{"compound": "3R-MoS2", "space_group": "R3m", "method": "r²SCAN+rVV10", "remark": "without LO-TO splitting", "highest Γ-point phonon frequency [cm^-1]": 469, "lab value": "MoS2 (P63/mmc): highest zone-centre phonon = 470 cm⁻¹ (300 K, infrared reflectivity)"}
{"compound": "Ca2Nb2O7 (calcium pyroniobate)", "space_group": "C2/m, no. 12", "system": "600 K", "method": "r2SCAN", "median heat-carrier MFP [nm]": 12, "median heat-carrier speed [km/s]": 3.1, "thermal-conductivity-weighted median phonon lifetime [ps]": 3.6}
{"compound": "GaSrSbO", "space_group": "P6_3mc, no. 186", "method": "r2SCAN", "mean Sr on-site force constant [N/m]": 83, "mean Ga on-site force constant [N/m]": 184, "mean Sb on-site force constant [N/m]": 128, "mean O on-site force constant [N/m]": 137}
{"compound": "TlGaSe2 (thallium gallium selenide)", "space_group": "I4/mcm, no. 140", "system": "CB electrons", "method": "HSE06+SOC", "peak relaxation-time-normalized power factor at room temperature with S at least 100 μV K⁻¹ in absolute value [×10¹⁰ W/(m K² s)]": 2.8, "peak relaxation-time-normalized power factor at 600 K with S at least 100 μV K⁻¹ in absolute value [×10¹⁰ W/(m K² s)]": 9.7}